First-principles data

Formula  Space group  Case  Theory  Theoretical band gap [eV]  expt.
rhombohedral GaAl4N2As3  R3m, No. 160  +0.75% (0001) biaxial strain  HSE06  0.00  -
tetragonal Mo2IrRh  P4/mmm, No. 123  -  HSE06  0.00  -
orthorhombic Au2GaPb2  Cmc21, No. 36  uniaxial [100] strain of -2.25%  r²SCAN  0.00  -
YSiTe3  P-31m  -  GW (G0W0 from r2SCAN)  1.89  -
orthorhombic CuMgAlS3  C2221, No. 20  -  HSE06  2.69  -
monoclinic RbCoInF6  C2/c, No. 15  -  HSE06  3.62  -
Zr3Pd4Bi4  Pm  -  HSE06  0.00  -
monoclinic CsRbThGeS4  P2/m, No. 10  -  HSE06  2.37  -
monoclinic Tl3SbS3  Cm, No. 8  -  HSE06  0.00  Tl3SbS3 (R3m): band gap 1.78 eV (optical spectroscopy)
monoclinic GdYO2(OH)2  Pm, No. 6  -  HSE06  5.63  -
cubic NbIrSi  F-43m, No. 216  -  M06  1.86  -
monoclinic Cu2ZnSnS3Se  Cc, No. 9  +3% (001) biaxial strain  HSE06  0.00  -
triclinic C12H21N2NaS  P-1, No. 2  -  r2SCAN+rVV10  3.29  -
AgAuF5  P-1  -  HSE06  2.48  -
rhombohedral Sb2SeCl  R-3m, No. 166  -  HSE06  0.21  -
orthorhombic POCl3  Pmn21, No. 31  -  DD-PBE0  9.21  -